Simulation summary

[DFT-r2SCAN] monoclinic Pd7Zn3 [C2/m, No. 12]: elastic constant (C44) = 51.0 GPa, elastic constant (C55) = 35.4 GPa, elastic constant (C66) = 59.7 GPa, elastic constant (C15) = 21.0 GPa, elastic constant (C25) = 7.9 GPa, elastic constant (C35) = -24.7 GPa
[r²SCAN + spin-orbit coupling] BaMgBiF [P4/nmm] (remark: The undoped crystal's own electrons and holes change the coefficient by 10 μV/K or more up to 10¹⁸ per cm³ at 900 K, and the second set's often at heavier doping and lower temperature too. Those values hang on the gap, and on giving electrons and holes the same relaxation time. r2SCAN usually makes a gap too narrow. HSE06 gives these bands a gap of 0.90 eV): undoped Seebeck coefficient (600 K) = -66 μV/K, undoped Seebeck coefficient (900 K) = -72 μV/K
[r²SCAN+rVV10 with HSE06 band edges] P-62m CaP(10-10) on Fd-3m Ge(110): valence offset (film less substrate) = -0.859 eV, conduction offset (film less substrate) = -0.503 eV
[DFT-r2SCAN] tetragonal Sr2MnZn2As2O2 [I4/mmm, No. 139] (remark: metallic, and in good metals electrons carry most of the heat): bulk over shear modulus = 1.70, longitudinal sound speed = 4.78 km/s, transverse sound speed = 2.74 km/s, mean sound speed = 3.05 km/s, Debye temperature = 348 K, minimum lattice thermal conductivity = 0.84 W/(m K) [measured: Debye temperature = 252 K (polycrystal, calorimetric, T^3 term of heat capacity)]
[DFT-r2SCAN] monoclinic Y(SeO4)F [C2/m, No. 12], T = 300 K: isochoric heat capacity = 2.12 MJ/(m³ K)
[DFT-HSE06] orthorhombic ZnCr2O(PO4)2 [Pnma, No. 62]: calculated least direct gap = 3.94 eV
[DFT-HSE06] monoclinic Na2H2ClF3 [Pm, No. 6], biaxially strained by +3% in the (001) plane: lowest optical phonon at the zone centre (negative if imaginary) = 60.61 cm⁻¹
[DFT-PBEsol] rhombohedral Ba9Pd6O2 [R-3, No. 148]: energy of formation = -0.94 eV per atom
[r²SCAN+U] LiAgMn2Cl6 [R3]: electron mass (in the ab plane) = 0.47 m_e, electron mass (along c) = 0.50 m_e
[DFT-r2SCAN] orthorhombic Ca2GaAlO5 [Ima2, No. 46]: rms displacement along one axis at 0 K (Ca) = 0.046 Å, rms displacement along one axis at 0 K (Ga) = 0.037 Å, rms displacement along one axis at 0 K (Al) = 0.046 Å, rms displacement along one axis at 0 K (O) = 0.055 Å
[DFT-r2SCAN] tetragonal Rh2NbAl [P4/mmm, No. 123]: bulk modulus = 228 GPa
[DFT-r2SCAN] Yb2Zn17 [R-3m]: elastic constant (C11) = 151 GPa, elastic constant (C12) = 57.4 GPa, elastic constant (C13) = 47.1 GPa, elastic constant (C33) = 172 GPa, elastic constant (C44) = 45.9 GPa, elastic constant (C14) = -3.1 GPa